First-principles data

When CsCl-type ScRu is calculated with DFT (PBEsol), the average linear CTE at 300 K is 8.952 ppm/K, the Gruneisen gamma at 300 K is 1.684, the constant-pressure heat capacity (Cp) at 300 K is 48.52 J/(mol K) and the entropy S at T = 298.15 K is 63.18 J/(mol K).
When zinc-blende gallium(III) arsenide (GaAs) in F-43m (external pressure of 6 GPa) is calculated with PET-OMAD-S (machine-learned potential), the average linear CTE at 300 K is 3.082 ppm/K, the Gruneisen gamma at 300 K is 0.471, the constant-pressure heat capacity (Cp) at 300 K is 46.04 J/(mol K) and the entropy S at T = 298.15 K is 65.46 J/(mol K). As measured, GaAs (F-43m) at ambient pressure has a Grüneisen parameter of 0.75 (high-temperature value, thermal expansion) and a standard entropy of 64.2 J/(mol K) (298.15 K, evaluated compilation). As measured, GaAs (zincblende, F-43m) at ambient pressure has a linear thermal expansion coefficient of 6.05 10⁻⁶/K (300 K) and a heat capacity of 50.6 J/(mol K) (300 K).